LaPd2Al2 (I4/mmm) by DFT-r2SCAN => interband contribution to ε2 at 3 eV 5.2, interband contribution to ε2 at 5 eV 7.3
K₂MgSnO₄ (No. 82) by r2SCAN shifted to the HSE06 gap => photon energy at which the direct absorption coefficient reaches 1 μm⁻¹ 4.44 eV, calculated energy difference ΔE (absorption onset minus band gap) 0.02 eV, photon energy at which the direct absorption coefficient reaches 10 μm⁻¹ 4.91 eV, α_direct at λ = 589 nm 0.00 per μm, theoretical maximum power conversion efficiency of a 0.5 μm thick solar cell from direct absorption 0.0 %
Pd₂Si (No. 189) by vdW-DF2 => volume 16 Å3/atom; vs measured: volume 13.94 Å³/atom (diffraction)
LiPt4PdSb (P4/mmm) by SCAN (remark: doubtful: it includes the strain energy of another functional's geometry) => E_f -0.4 eV/atom
Pd₉CuZn₂ (No. 123), Al replacing Zn (Al_{Zn}), 1 out of 8 by DFT-r2SCAN => energy of substitution -1.1 eV
Hf₂NbC₃ (No. 164) by r2SCAN with the coupling to phonons => r2SCAN Sommerfeld coefficient 5.42 mJ/(mol K²)
8H-SiC, Al replacing Si (Al_{Si}), 2b site at fractional coordinates 1/3, 2/3, 0.75, optimal growth conditions for forming this defect by r2SCAN with HSE06 band edges (remark: further charges may be stable) => ΔEf(q = -1) with the Fermi energy at the VBM 2.18 eV
RbYO₂ (No. 166) by DFT-HSE06 => calculated lowest direct bandgap 5.34 eV
ZnSbTe (No. 31) by N12 => average DOS within approximately ±0.2 eV of the Fermi level 0.372 states/eV per atom
Y₂Se₃ (No. 70), As replacing Se (As_{Se}), Wyckoff site 32h, x = 0.12, y = 0.37, z = 0.21 by r2SCAN+rVV10 with HSE06 band edges => (3+/+) charge transition level above the VBM 0.20 eV, (3+/+) charge transition level below the CBM 1.87 eV, (0/−) charge transition level above the VBM 0.89 eV, (0/−) charge transition level below the CBM 1.18 eV
Sc6InS3 (P21/m), (10-2) surface, ending in ScIn over Sc4S by DFT-r2SCAN => surface formation energy 1.0 J/m^2
Y₂ScInS₆ (No. 146) by DFT-r2SCAN => isochoric specific heat capacity (298 K) 0.433 J/(g K)